[Meep, on r²SCAN with the gap of HSE06] trigonal Ga4OSe4 (space group P-3m1): 248 nm extinction ratio as a wire-grid polarizer = 38.8 dB, wire-grid polarizer transmittance at 248 nm = 39 %
[PBEsol+SOC] rhombohedral Ni3Sn4 (space group R-3m): ρ (I ∥ a) at 300 K = 5.6 μΩ-cm, resistivity ρc at T = 300 K = 15 μΩ-cm [experimental value: Ni3Sn4 (C2/m): resistivity = 28.5 μΩ cm (polycrystal, 295 K, van der Pauw), resistivity = 28.5 μΩ cm (293 K)]
[vdW-DF-cx] cubic Fe4IrTi (space group F-43m), +2.4% uniaxial strain along [001]: net spin moment = 1.13 μ_B/atom
[DFT (PBEsol)] monoclinic FeNi2Te4 (space group C2/m), +0.5% biaxial strain in the (100) plane: density of states within about 0.2 eV of the Fermi energy = 0.811 states/eV per atom, spin polarization near the Fermi level = -11.73 %, largest on-site spin moment = 0.462 Bohr magnetons, strain-induced change in total energy = 0.438 meV per atom, mean in-plane normal stress in the tension-positive convention = 0.738 GPa